DFT results

Formula & Space group & Method & Remark & Result & experiment \\
\hline
CuC2S2O6F6 & P-1 & r2SCAN+rVV10 & - & highest phonon frequency 1334 cm-1; highest longitudinal phonon frequency at gamma 1333 cm-1; mean phonon frequency 518 cm-1; Debye temperature of the mean phonon frequency 993 K; widest phonon gap 222 cm-1; zero point energy 96.3 meV/atom & - \\
Bi16O25 & I-42m & DFT (r2SCAN) & has imaginary modes; may be too low, without LO-TO splitting & highest phonon frequency 655 cm-1 & - \\
Zr$_{2}$Fe & I4/mcm, #140 & DFT (r2SCAN) & - & highest phonon frequency 203 cm-1; mean phonon frequency 137 cm-1; Debye temperature of the mean phonon frequency 264 K; widest phonon gap 0 cm-1; zero point energy 25.6 meV/atom; isochoric specific heat at 298 K 0.302 J/(g K) & Debye temperature = 261 K (polycrystal, calorimetric, relaxation calorimetry) \\
CaRu$_{2}$P$_{2}$ & I4/mmm, #139 & DFT (r2SCAN) & - & highest phonon frequency 417 cm-1; mean phonon frequency 242 cm-1; Debye temperature of the mean phonon frequency 464 K; widest phonon gap 72 cm-1; zero point energy 45.0 meV/atom; isochoric specific heat at 298 K 0.361 J/(g K) & - \\
SbBO$_{3}$ & P2$_{1}$/c, #14 & r2SCAN+rVV10 & - & highest phonon frequency 1391 cm-1; highest longitudinal phonon frequency at gamma 1391 cm-1; mean phonon frequency 496 cm-1; Debye temperature of the mean phonon frequency 951 K; widest phonon gap 245 cm-1; zero point energy 92.2 meV/atom & - \\
Zn$_{2}$Fe$_{3}$CrO$_{8}$ & R$\bar{3}$m, #166 & r2SCAN+U & - & highest phonon frequency 670 cm-1; mean phonon frequency 363 cm-1; Debye temperature of the mean phonon frequency 695 K; widest phonon gap 0 cm-1; zero point energy 67.4 meV/atom; isochoric specific heat at 298 K 0.557 J/(g K) & - \\
Li$_{4}$TiO$_{4}$ & Cmcm, #63 & DFT (r2SCAN) & - & highest phonon frequency 860 cm-1; highest longitudinal phonon frequency at gamma 860 cm-1; mean phonon frequency 422 cm-1; Debye temperature of the mean phonon frequency 810 K; widest phonon gap 35 cm-1; zero point energy 78.5 meV/atom & - \\
CdO & I4/mcm, #140 & DFT (r2SCAN) & may be too low, without LO-TO splitting & highest phonon frequency 519 cm-1 & - \\